crystal, space group, system, functional, result, experimental value
Na2UPuTe4, P2/m, -, r2SCAN+rVV10, enthalpy of formation -1.27 eV/atom, -
MgTa2O6, Pbcn, -, HSE06 hybrid DFT, high-frequency relative permittivity 3.99; index of refraction (n) 2.00; refractive index anisotropy (Δn) 0.145; sub-bandgap reflectance 0.111; electronic polarizability 12.2 Å³ per formula unit, "MgTa2O6 (P42/mnm): refractive index 2.07 (in the basal plane, direct focusing in a polarizing microscope)"
MoTe2 monolayer/TaC(100) interface, -, -, r2SCAN+rVV10, unrelaxed interfacial cleavage energy 0.864 J/m²; out-of-plane spacing between the 2D layer and the electrode 3.042 Å; WF of the contact 3.630 eV, -
Ti6NbAl5, P2/m, -, r2SCAN meta-GGA, shortest center-to-vertex distance in the Al coordination polyhedron 2.762 Å; longest Al–neighbour distance in the first coordination sphere 3.027 Å, -
Bi2InO4F, C2/m, -, r2SCAN meta-GGA, closest In–O contact distance 2.20 Å; closest Bi–O contact distance 2.25 Å; closest Bi–F contact distance 2.60 Å, -
C18H14ClNO3, P2_1, -, r2SCAN+rVV10, effective mass of electrons 31.00 m₀, -
MgMn2Fe2(PO4)4, P1, -, r2SCAN+U, mean atoms-in-molecules (AIM) charge on Mg 1.78 e; mean atoms-in-molecules (AIM) charge on Mn 1.76 e; mean atoms-in-molecules (AIM) charge on Fe 1.79 e; mean atoms-in-molecules (AIM) charge on P 3.87 e; mean atoms-in-molecules (AIM) charge on O -1.52 e, -
SrAlSi, P4/nmm, -, DFT (PBEsol), "near-Fermi-level density of states (DOS, window half-width ≈ 0.2 eV) 0.683 states/eV per atom; Drude ħω_p (rms average over x, y and z) 4.270 eV; unscreened plasma energy in the basal plane 4.762 eV; c-axis Drude plasma frequency 3.055 eV; bulk resistivity × MFP, directional mean 13.97 10⁻¹⁶ Ω m²; basal-plane ρλ 11.61 10⁻¹⁶ Ω m²", -
LiReO4, P-1, -, r2SCAN meta-GGA, m_e* at 17° from [01−1] 12 m₀; m_e* at 5° from [011] 15 m₀; m_e* (13° from a*) 24 m₀, -
RuCu3Zn4, P4/mmm, -, r2SCAN meta-GGA, enthalpy of formation -0.09 eV/atom, -
CaAg2US4, Cm, -, r2SCAN meta-GGA, energy above hull (E_hull) 26 meV per atom; cohesive energy per atom 4.46 eV/atom; density ρ 5.79 g/cm³; formation energy with SOC -1.315 eV/atom, -
Ba2La2Se5, Cmce, for T = 600 K, r2SCAN+rVV10, median MFP of heat-carrying phonons 8.4 nm; median speed of heat-carrying phonons 2.0 km s⁻¹; median τ of heat-carrying phonons 3.5 ps, -
AgCoS2, R-3m, -, r2SCAN meta-GGA, bulk-to-shear modulus ratio 2.97; speed of longitudinal sound waves 5.10 km s⁻¹; transverse elastic wave velocity v_t 2.46 km s⁻¹; average acoustic velocity 2.76 km s⁻¹; characteristic Debye temperature Θ 319 K; minimum lattice thermal conductivity κ_min 0.84 W/m·K, -
HfS, I4_1md, -, vdW-DF3-opt1, cell volume per atom 16.9 A^3/atom, -
Au4InSb3, Cmmm, -, r2SCAN meta-GGA, enthalpy of formation -0.07 eV/atom, -
CaAgAl, Imma, -, r2SCAN meta-GGA, elastic stiffness constant C11 119 GPa; elastic stiffness constant C12 25.8 GPa; elastic stiffness constant C13 40.9 GPa; elastic stiffness constant C22 130 GPa; elastic stiffness constant C23 43.2 GPa; elastic stiffness constant C33 104 GPa, -